strontium niobium oxide Sr14Nb6O29 [P1]; a hybrid's calculation of manganese's light (HSE06 ΔSCF on r²SCAN+U's structure, scaled to measurement); emission energy Eem of Mn²⁺ 1.886 eV
thallium cadmium fluoride TlCdF3 [P4/nmm]; a hybrid's calculation of manganese's light (HSE06 ΔSCF on r²SCAN+U's structure, scaled to measurement); emission energy Eem of Mn²⁺ 2.19 eV
SrCaSn2O6 [Pmc21]; a hybrid's calculation of manganese's light (HSE06 ΔSCF on r²SCAN+U's structure, scaled to measurement); emission energy Eem of Mn²⁺ 2.05 eV
Ba2MgF6 [I4/mmm]; a hybrid's calculation of manganese's light (HSE06 ΔSCF on r²SCAN+U's structure, scaled to measurement); emission energy Eem of Mn²⁺ 1.984 eV
Mg4ZnO5 [C2/m]; a hybrid's calculation of manganese's light (HSE06 ΔSCF on r²SCAN+U's structure, scaled to measurement); emission energy Eem of Mn²⁺ 1.665 eV